crystal  space group  system  method  remark  highest Γ-point phonon frequency [cm-1]  experimental value
CaLaAuCu intermetallic  F-43m  -  DFT (r2SCAN)  without LO-TO splitting  175  -
AgCd2GaO4  I-42m  -  MACE-MPA-0 (machine-learned potential)  without LO-TO splitting  588  -
Ba2Ag2SbP  P-6m2  -  r2SCAN+rVV10  without LO-TO splitting  178  -
YSF  Pnma  -1% equibiaxial strain in (001)  DFT (r2SCAN)  without LO-TO splitting  470  -
hafnium titanium oxide HfTiO  P3m1  in the unit cell of HfZrO  hybrid DFT (HSE06)  without LO-TO splitting  340  -
Ga2BP3  Cmc21  -1.5% uniaxial strain along [010]  DFT (PBEsol)  without LO-TO splitting  713  -
V5Al2C3  R-3m  -  DFT (r2SCAN)  without LO-TO splitting  704  -
Ru6BSi2  P-62m  -  PET-OMat-S (machine-learned potential)  without LO-TO splitting  631  -
ScCdPt4 intermetallic  F-43m  -  DFT (r2SCAN)  without LO-TO splitting  264  -
Hf3GeO8  I-42m  -  DFT (r2SCAN)  without LO-TO splitting  771  -
SiGe  P-6m2  -  DFT (PBEsol)  without LO-TO splitting  463  Si0.5Ge0.5 (diamond-type random alloy, Fd-3m): highest zone-centre phonon = 490 cm⁻¹ (film, 300 K, Raman scattering)
MnGeS4  C2/m  -  rVV10  without LO-TO splitting  341  -
SnSiGe2  Pm  uniaxial strain ∥ [010]: +2%, transverse dimensions constant  DFT (r2SCAN)  without LO-TO splitting  377  -
yttrium scandium sulfide YSc2S3  P-3m1  -  MACE-MPA-0 (machine-learned potential)  without LO-TO splitting  277  -
W5Au intermetallic  Cmmm  in the unit cell of Ta5Au  DFT (r2SCAN)  without LO-TO splitting  165  -
CaFeV(P2O7)2  P1  -  r2SCAN+U  without LO-TO splitting  1256  -
In3BN3P  P3m1  +1% biaxial strain in the (11-20) plane  N12  doubtful: the smearing may have much effect on the result; without LO-TO splitting  920  -
CdHg5S4Te2  P3m1  [11-20] axis strained uniaxially by +3%  DFT (PBEsol)  without LO-TO splitting  269  -
barium strontium zinc phosphide BaSrZnP2  Cmc21  -  DFT (r2SCAN)  without LO-TO splitting  277  -
LiHC2O2  P-1  -  DFT (r2SCAN)  without LO-TO splitting  3177  -
iron indium selenide FeIn2Se4  I-42m  -  r2SCAN+rVV10  without LO-TO splitting  232  -
Ge4SnS2Se3  R-3m  -  PET-OMat-S (machine-learned potential)  without LO-TO splitting  227  -
Ti3Mn2Pd  P4/mmm  -  hybrid DFT (HSE06)  without LO-TO splitting  386  -
Fe3Zn intermetallic  P-6m2  -  DFT (r2SCAN)  without LO-TO splitting  367  -
Cd2STe  R-3m  -  DFT (PBEsol)  without LO-TO splitting  228  -
ZrZnPbAl intermetallic  Pmmm  -  DFT (PBEsol)  without LO-TO splitting  282  -
CaAs2S3O  Cm  -  SevenNet-l3i5 (machine-learned potential)  without LO-TO splitting  641  -
TiV(PO4)3  R3c  -  DFT (r2SCAN)  has imaginary modes; without LO-TO splitting  1277  -
indium rhodium silicide InRh2Si  P4/mmm  -  DFT (PBEsol)  without LO-TO splitting  365  -
In5AlAs3Bi3  P3m1  [11-20] axis strained uniaxially by -3%  N12  without LO-TO splitting  338  -
TiTaCoAl5 intermetallic  P4/mmm  -  DFT (PBEsol)  not the ground state; without LO-TO splitting  355  -
rubidium lithium platinum fluoride RbLiPtF6  P312  -  DFT (r2SCAN)  without LO-TO splitting  592  -